Q: What does r2SCAN meta-GGA give for B$_4$CaFe (Cmmm, #65)?
A: The V/N is 9.4 A^3/atom.

Q: What does r2SCAN+rVV10 give for a Sn(100) (I4$_1$/amd)/RuAl(110) (Pm-3m) junction?
A: The work of separation W$_{sep}$ is 2.71 J m⁻², the shortest film–substrate distance is 2.67 Å and the work function of the film minus that of the substrate is -0.701 eV.

Q: What does HSE06 hybrid DFT give for Ca3PbS4 (P4/mmm) (at 6 GPa)?
A: The calculated VBM–CBM gap is 1.51 eV.

Task: estimate the r2SCAN+U+rVV10 shifted to the HSE06 gap result for Rb2TiCl4 (I4/mmm).
Answer: calculated absorption onset relative to the band gap 1.09 eV, E$_{onset}$ (direct absorption, α = 10/μm) 4.61 eV, direct absorption coefficient at 589 nm 0.00 per μm and photovoltaic efficiency limit of a 0.5 μm film from direct optical transitions 1.2 %

Task: estimate the r2SCAN meta-GGA result for Ag$_2$AlZn$_9$ (P4/mmm, #123).
Answer: absorption cross section per unit volume of a small sphere in water from 400 to 700 nm 8.2 μm²/μm³ and absorption cross section per unit volume of a small sphere in water from 700 to 1350 nm 0.90 μm²/μm³

Q: What does r2SCAN+rVV10 give for amorphous P9Se91 (remark: a learned potential made the glass; this method failed its lab check; its conductivities tend to be low)?
A: The thermal conductivity (Allen-Feldman, 100 K) is 0.126 W m⁻¹ K⁻¹, the thermal conductivity (Allen-Feldman, 150 K) is 0.131 W m⁻¹ K⁻¹, the thermal conductivity (Allen-Feldman, 200 K) is 0.134 W m⁻¹ K⁻¹, the thermal conductivity (Allen-Feldman, 250 K) is 0.135 W m⁻¹ K⁻¹, the thermal conductivity (Allen-Feldman, 400 K) is 0.136 W m⁻¹ K⁻¹ and the thermal conductivity (Allen-Feldman, 500 K) is 0.136 W m⁻¹ K⁻¹.

Q: What does r2SCAN meta-GGA give for Zr3PtAu2Al3 (P-62m)?
A: The K$_0$ is 152 GPa.

Q: What does HSE06 hybrid DFT give for K$_2$LaO$_6$Re (Fm-3m, #225)?
A: The calculated minimum direct energy gap is 2.93 eV, the bandgap calculated with spin–orbit coupling (SOC) is 2.88 eV and the calculated SOC-corrected minimum direct gap is 2.91 eV.

Task: estimate the r2SCAN meta-GGA result for BaCa$_4$Co$_2$N$_4$ (P4/ncc, #130) (at 600 K).
Answer: phonon frequency below which 50% of the heat is carried for a grain size of 100 nm 63 1/cm and phonon frequency below which 90% of the heat is carried for a grain size of 100 nm 172 1/cm

Task: estimate the WC result for D022 Pt$_3$V (I4/mmm, #139).
Answer: DOS near E$_F$ (about ±0.2 eV) 0.936 states/eV per atom, average v$_F$ 3.075 10⁵ m/s, spin polarization near E$_F$ 29.12 % and maximum local spin moment 0.574 Bohr magnetons
Experimentally, Pt3V (phase not stated) has an ordered moment of 1 μB (for V, 1.7 K, atomically ordered).

Task: estimate the r2SCAN+rVV10 result for MgIn$_2$Se$_4$ (magnesium indium selenide) (P-42m, #111).
Answer: E$_{hull}$ 13 meV per atom, cohesive energy of the solid 3.46 eV per atom and ρ 4.81 g/cm^3

Task: estimate the r2SCAN meta-GGA result for CuCo (Pmma).
Answer: V/N 11.2 A^3/atom

Task: estimate the r2SCAN+rVV10 result for Fr2DyAgCl6 (Fm-3m).
Answer: principal component of the electric field gradient at the francium site 0.00 ×10²¹ V/m², principal component of the electric field gradient at the silver site 0.00 ×10²¹ V/m², principal component of the electric field gradient at the dysprosium site 0.00 ×10²¹ V/m², principal component of the electric field gradient at the chlorine site 5.72 ×10²¹ V/m², Cl quadrupolar asymmetry parameter η$_Q$ 0.00 and unsigned quadrupole coupling constant (QCC) of Cl 11.3 MHz

Q: What does WC give for AgAuBr$_4$Cu (I-4, #82)?
A: The formation enthalpy is -0.26 eV per atom.

Task: estimate the r2SCAN meta-GGA result for Ir$_3$MnRh (Cm, #8).
Answer: C11 509 GPa, C12 192 GPa, C13 124 GPa, C22 459 GPa, C23 190 GPa and C33 534 GPa

Task: estimate the r2SCAN meta-GGA result for Ba(BF$_4$)$_2$ (barium tetrafluoroborate) (C2/m, #12).
Answer: formation enthalpy -3.50 eV per atom

Q: What does r2SCAN meta-GGA give for the (010) face of PtSi$_2$Ti (Pmn2$_1$, #31) (16.7 Å film)?
A: The γ$_{surf}$ is 1.61 J m⁻².

Q: What does PBEsol+D3 give for a film, in (001) orientation, of AgCl$_2$Cs (about 11 Å thick, with Cu for the outermost Ag)?
A: The ionization potential (IP) is 3.95 eV.

Q: What does HSE06 hybrid DFT give for K$_2$Se$_3$Te (P2$_1$/c, #14)?
A: The calculated VBM–CBM gap is 2.55 eV.

Task: estimate the r2SCAN meta-GGA result for CsLi2BS3 (Pnma).
Answer: V/N 23.1 A^3/atom
In experiments on it, the volume is 23.10 Å³/atom (diffraction).

Q: What does HSE06 hybrid DFT give for Os$_{Zr}$ in non-crystalline O$_{66.67}$Zr$_{33.33}$ (remark: this method failed its lab check; a learned potential made the glass)?
A: The σ[ε(+2/+1)] over sites, level referenced to the VBM is 0.26 eV, the σ[ε(+1/0)] over sites, level referenced to the VBM is 0.37 eV, the σ[ε(0/-1)] over sites, level referenced to the VBM is 0.29 eV and the σ[ε(-1/-2)] over sites, level referenced to the VBM is 0.25 eV.

Task: estimate the r2SCAN meta-GGA result for Au$_4$BiSr$_2$Zn$_3$ (P-4m2, #115).
Answer: ρλ along the worst axis 41.3 ×10⁻¹⁶ Ω m²

Task: estimate the r2SCAN+rVV10 result for non-crystalline C$_{78}$Si$_{22}$ (mass density 2.014 g cm⁻³) (remark: a learned potential made the glass; this method failed its lab check; its conductivities tend to be low).
Answer: thermal conductivity (Allen-Feldman, 100 K) 0.389 W m⁻¹ K⁻¹, thermal conductivity (Allen-Feldman, 150 K) 0.615 W m⁻¹ K⁻¹, thermal conductivity (Allen-Feldman, 200 K) 0.791 W m⁻¹ K⁻¹, thermal conductivity (Allen-Feldman, 250 K) 0.925 W m⁻¹ K⁻¹, thermal conductivity (Allen-Feldman, 400 K) 1.16 W m⁻¹ K⁻¹ and thermal conductivity (Allen-Feldman, 500 K) 1.25 W m⁻¹ K⁻¹

Task: estimate the r2SCAN+rVV10 result for Cl$_8$IrLi$_2$Na (P-1, #2).
Answer: E$_{hull}$ 81 meV per atom, cohesive energy of the solid 3.16 eV per atom, ρ 3.16 g/cm^3, formation enthalpy with spin-orbit coupling -1.304 eV per atom and cohesive energy E$_c$ including the spin-orbit interaction 3.09 eV per atom